Simulation summary

Formula  Space group  System  Functional  Remark  Result  experiment
half-Heusler HfCoAs  -  absolute temperature 300 K  r2SCAN  -  wavenumber below which vibrational modes carry 50% of the heat current 73 cm⁻¹; wavenumber below which vibrational modes carry 90% of the heat current 192 cm⁻¹  -
In$_{17}$RuMo$_{2}$SbO$_{36}$  P1  -  r2SCAN  -  calculated bandgap 1.1 eV  -
NaMgAsO4  I-4  at 20 GPa  HSE06  -  calculated bandgap 6.2 eV  -
CuGeAsTe  R3m  -  PBEsol + SOC  -  energy of the highest-frequency phonon mode 30 meV  -
PtB (platinum monoboride)  P$\bar{1}$  -  r2SCAN  -  modulus of rigidity 74.8 GPa; E-modulus 202 GPa; ν 0.35; crystallographic density D$_{x}$ 14.5 g cm⁻³; incompressibility K 204 GPa; A$_{U}$ 4.0  PtB (P63/mmc): density 17.253 g/cm³ (X-ray)
γ-lithium iron dioxide  -  -  r2SCAN+U and HSE06  -  highest infrared-active longitudinal optical mode frequency 704 cm⁻¹  -
D024 TiPd$_{3}$  -  -  r2SCAN  metallic, and in good metals electrons carry most of the heat  Wiedemann–Franz electronic thermal conductivity at 300 K 20 W/m-K; K/G 2.23; longitudinal acoustic velocity 5.54 km/s; transverse sound velocity 2.94 km/s; Debye-averaged speed of sound 3.28 km/s; Debye temperature θ$_{D}$ 398 K; κ$_{min}$ 1.1 W/m-K  -
CoSbS (cobalt sulfoantimonide)  P2$_{1}$3  absolute temperature 300 K  r2SCAN  -  median mean free path (MFP) of heat-conducting phonons 80 nm; median group velocity of heat-carrying phonons 3.1 km/s; κ-weighted median phonon relaxation time 25 ps  -
NaLiZn$_{4}$In$_{2}$Te$_{8}$  Pm  -  a photodiode's simulation (drift-diffusion, with HSE06's gap and AMSET on r2SCAN's bands)  -  photodiode 3 dB bandwidth 32.17 GHz; bandwidth-efficiency product 31.54 GHz; photocurrent density at saturation 6093.7 A/cm²; photodiode quantum efficiency (QE) at 470 nm 98 %  -
YSc$_{3}$Rh  Pmmn  -  r2SCAN  -  ω$_{p}$ 2.58 eV; v$_{F}$,rms 2.51 ×10⁵ m/s; λ × ρ$_{0}$ 19.4 ×10⁻¹⁶ Ω m²; minimum plasma frequency 1.80 eV; Drude plasma energy (maximum over directions) 3.42 eV; ρ × λ (best axis) 11.4 ×10⁻¹⁶ Ω m²  -
Ti$_{2}$Ni$_{9}$Sb  P4/mmm  Pb dopant on a Sb site, 1-in-4 replacement  PBEsol  -  DOS within ~0.4 eV of E$_{F}$ 0.458 states/eV per atom  -
KAgTl$_{2}$O$_{2}$  Cm  -  HSE06  -  lowest zone-center optical phonon frequency (negative if imaginary) 36.48 cm⁻¹  -
CuMg$_{2}$AlS$_{4}$  I$\bar{4}$  -  TASK  -  calculated direct gap E$_{g}$,dir 3.471 eV  -
Rb$_{3}$Pa$_{2}$UAs$_{6}$  C2/m  -  r2SCAN+rVV10  -  cell volume per atom 31 Å3/atom  -
chalcopyrite MgSiAs2  I-42d  Ni on Mg's site  r2SCAN with HSE06 band edges  -  PL FWHM (300 K, hole capture, initial charge -1) 0.24 eV  -
Mo$_{2}$Si  I4/mcm  -  r2SCAN  -  DOS within ~0.2 eV of E$_{F}$ 0.722 states/eV per atom  -
Ca$_{2}$LaCuSe$_{4}$  Cmcm  -  r2SCAN+rVV10  -  pressure coefficient of the band gap dE_g/dP -16.0 meV/GPa; calculated band gap volume deformation potential 0.97 eV; calculated logarithmic volume derivative of the minimum direct bandgap 0.35 eV; incompressibility K 60.5 GPa  -
Hf$_{2}$ON$_{2}$  P1  Tb dopant on a Hf site, 1a site (0.53, 0.76, 0.72), most favorable growth conditions for the defect  r2SCAN with HSE06 band edges  further charges may be stable  formation energy with the Fermi level at midgap 1.56 eV  -
SnP$_{2}$S$_{6}$  R3  -  r2SCAN + SOC  -  bandgap (r2SCAN, SOC included) 1.58 eV  band gap 2.3 eV (layered rhombohedral R3, single crystal, UV-Vis-NIR transmission)
GeSe (germanium monoselenide)  I4/m  -  r2SCAN  -  electronic band gap at the r2SCAN level without SOC 1.21 eV  GeSe (orthorhombic distorted rocksalt, Pnma): band gap 1.1 eV
Mn$_{4}$Co$_{3}$Ni  P4/mmm  -  PBEsol+DMFT  -  highest long-lived on-site d-electron moment in the paramagnetic (PM) phase 3.465 μB; maximum instantaneous local moment of a d shell 3.638 μB  -
MnCrSb$_{2}$O$_{8}$  Cmmm  absolute temperature 300 K  r2SCAN+U  -  third-order force as a percentage of the second-order force for classical thermal displacements 13; Γ$_{4ph}$ as a percentage of Γ$_{total}$ for heat-carrying phonons 4; tunnelling contribution as a percentage of thermal conductivity 1  -
GdSiO  C2/m  under uniaxial strain of -2% in the [11$\bar{2}$0] direction  r2SCAN  -  cell volume per atom 18 Å3/atom  -
YPt5Ge  P4/mmm  -  r2SCAN  -  absorption cross section per unit volume of a small sphere in water from 400 to 700 nm 9.5 μm²/μm³; absorption cross section per unit volume of a small sphere in water from 700 to 1350 nm 3.4 μm²/μm³  -